{"formula": "tellurium(IV) oxide", "sg": "P-1, No. 2", "xc": "r2SCAN meta-GGA", "total (electronic + ionic) dielectric constant": 19, "experimental value": "TeO2 (paratellurite, P41212): static permittivity 23.44 (single crystal, 300 K)"}
{"formula": "HfO3Sn", "sg": "R3m, No. 160", "case": "-4.5% biaxial strain in the (0001) plane", "xc": "DFT (PBEsol)", "total (electronic + ionic) dielectric constant": 30}
{"formula": "MgO6Sc2Si", "sg": "R-3, No. 148", "xc": "DFT (PBEsol)", "total (electronic + ionic) dielectric constant": 16}
{"formula": "Bi2O8SbV", "sg": "I-4, No. 82", "case": "at 5 GPa", "xc": "r2SCAN meta-GGA", "total (electronic + ionic) dielectric constant": 37}
{"formula": "HfLi4O6Pt", "sg": "C2, No. 5", "xc": "r2SCAN meta-GGA", "total (electronic + ionic) dielectric constant": 19}
{"formula": "diindium trioxide", "sg": "C2/m, No. 12", "xc": "DFT (PBEsol)", "remark": "doubtful", "total (electronic + ionic) dielectric constant": 17}
{"formula": "Au2MgO4Pt", "sg": "P2/m, No. 10", "xc": "r2SCAN meta-GGA", "total (electronic + ionic) dielectric constant": 13}
{"formula": "AlGaN2", "sg": "P3m1", "case": "-2.4% uniaxial strain along [0001]", "xc": "DFT (PBEsol)", "total (electronic + ionic) dielectric constant": 9}
{"formula": "Zn2PtO4", "sg": "P4322", "xc": "r2SCAN meta-GGA", "total (electronic + ionic) dielectric constant": 10}
{"formula": "AsRhTi", "sg": "F-43m, No. 216", "xc": "r2SCAN meta-GGA", "total (electronic + ionic) dielectric constant": 25}
{"formula": "yttrium thiophosphate", "sg": "I41/acd, No. 142", "xc": "r2SCAN meta-GGA", "total (electronic + ionic) dielectric constant": 11}
{"formula": "O14P4PbPdSi", "sg": "P21/m, No. 11", "xc": "r2SCAN meta-GGA", "total (electronic + ionic) dielectric constant": 10}
{"formula": "bismuth orthoniobate", "sg": "Cmc21, No. 36", "case": "-1% biaxial strain in the (001) plane", "xc": "r2SCAN meta-GGA", "total (electronic + ionic) dielectric constant": 147, "experimental value": "unstrained BiNbO4 (phase not stated): static permittivity 43 (ceramic, at 4.3 GHz)"}
{"formula": "cobalt hydroxybromide", "sg": "C2/m, No. 12", "xc": "r²SCAN+U and HSE06", "total (electronic + ionic) dielectric constant": 6}
{"formula": "orthorhombic indium orthovanadate", "case": "-0.75% biaxial strain in the (100) plane", "xc": "r2SCAN meta-GGA", "total (electronic + ionic) dielectric constant": 9}
{"formula": "ditantalum pentoxide", "sg": "Pbam, No. 55", "xc": "r2SCAN meta-GGA", "total (electronic + ionic) dielectric constant": 13, "experimental value": "Ta2O5 (β): static permittivity 24 (292 K, at 1 kHz)"}
{"formula": "BaSiN2", "sg": "I-42d", "xc": "r2SCAN meta-GGA", "total (electronic + ionic) dielectric constant": 24}
{"formula": "BeO4Y2", "sg": "Pnma, No. 62", "xc": "r2SCAN meta-GGA", "total (electronic + ionic) dielectric constant": 13}
{"formula": "AlGaInN3", "sg": "P3m1, No. 156", "xc": "DFT (PBEsol)", "remark": "doubtful", "total (electronic + ionic) dielectric constant": 12}
{"formula": "Mn3O2F4", "sg": "P42/mnm", "xc": "r²SCAN+U and HSE06", "total (electronic + ionic) dielectric constant": 8}
{"formula": "AgAlMg2Se4", "sg": "I-42m, No. 121", "xc": "DFT (PBEsol)", "total (electronic + ionic) dielectric constant": 8}
{"formula": "Y2SH4", "sg": "R-3m", "xc": "DFT (PBEsol)", "remark": "doubtful", "total (electronic + ionic) dielectric constant": 17}
{"formula": "B2NaNbO6", "sg": "R-3, No. 148", "xc": "DFT (PBEsol)", "total (electronic + ionic) dielectric constant": 14}
{"formula": "NaNiF3", "sg": "Pnma", "xc": "r²SCAN+U and HSE06", "total (electronic + ionic) dielectric constant": 6, "experimental value": "static permittivity 7.9 (single crystal, along b, 295 K, capacitance at 100 kHz)"}
{"formula": "ClSbSr2", "sg": "R-3m, No. 166", "xc": "DFT (PBEsol)", "remark": "doubtful", "total (electronic + ionic) dielectric constant": 18}
{"formula": "Ga2Mg2SSe4", "sg": "P-3m1, No. 164", "xc": "r²SCAN and r²SCAN+rVV10", "total (electronic + ionic) dielectric constant": 11}
{"formula": "NiVO3", "sg": "P-1", "xc": "r²SCAN+U and HSE06", "total (electronic + ionic) dielectric constant": 17}
{"formula": "C16H8O10V2", "sg": "I4122", "xc": "r²SCAN+rVV10 and HSE06", "total (electronic + ionic) dielectric constant": 3}
{"formula": "Ga2STe2", "sg": "Cm", "xc": "r2SCAN meta-GGA", "total (electronic + ionic) dielectric constant": 11}
{"formula": "BiBr6CsLi2", "sg": "R-3, No. 148", "case": "+1% biaxial strain in the (10-10) plane, other dimensions held", "xc": "DFT (PBEsol)", "total (electronic + ionic) dielectric constant": 9}
{"formula": "(CH8N5)(C4N5)", "sg": "P21", "xc": "r2SCAN meta-GGA", "total (electronic + ionic) dielectric constant": 4}
{"formula": "lithium hexafluorostannate", "sg": "P-31m, No. 162", "xc": "r2SCAN meta-GGA", "total (electronic + ionic) dielectric constant": 7}